1. γ-lead tetragermanate, neutral vacant oxygen site (VO) (site 5 of 5), 28 atoms per supercell: HSE06 theoretical largest spacing between adjacent energy levels near the Fermi level 3.707 eV, theoretical gap between the highest occupied and lowest unoccupied levels 3.707 eV
2. hexagonal Ti5Ge3 (space group P63/mcm): r2SCAN formation enthalpy -0.75 eV per atom; vs measured: formation enthalpy = -558.4 kJ/mol (powder, 298 K, Knudsen effusion mass spectrometry)
3. K4ZnAs2 (space group R-3m), Ba on K's site, site 6c at 0 0 0.21, in the growth that favours it most: r2SCAN+rVV10 with HSE06 band edges formation energy with the Fermi level at midgap -0.01 eV
4. trigonal NiPdCoFe3 (space group P3m1): PET-OMat-S (machine-learned potential) arithmetic mean of the Voigt and Reuss shear moduli 48.92 GPa, aggregate Young's modulus Y (VRH) 133.8 GPa, elastic stiffness constant C11 276.7 GPa, elastic stiffness constant C12 125.8 GPa, elastic stiffness constant C13 100.5 GPa, elastic stiffness constant C33 301.5 GPa
5. orthorhombic AlAuTe2 (space group Ibam), promethium substitutional on gold (PmAu), defect formation energy minimized over growth conditions: r2SCAN+rVV10 with HSE06 band edges (remark: further charges may be stable) formation energy in the +2 charge state with the Fermi level at the valence band maximum 0.82 eV, formation energy in the +1 charge state with the Fermi level at the valence band maximum 1.67 eV
6. NaSr2IrO6 (space group P21/c): r2SCAN hole mass along the b-axis 6.2 m_e, effective hole mass along a direction tilted 6° from the normal to the b–c plane 8.4 m_e, effective mass of holes at 6° to the c-axis 11 m_e
7. low quartz (silica), magnesium–potassium complex (Mg_Si–K_i): HSE06 (remark: the host may rearrange around Mg_Si(0)) binding energy of the complex (neutral defects, positive if bound) 7.16 eV
8. rhombohedral In4AgSbSe8 (space group R3m), at T = 300 K: r2SCAN+rVV10 frequency at which the normalised accumulated lattice thermal conductivity reaches 50% 21 cm⁻¹, frequency at which the normalised accumulated lattice thermal conductivity reaches 90% 80 cm⁻¹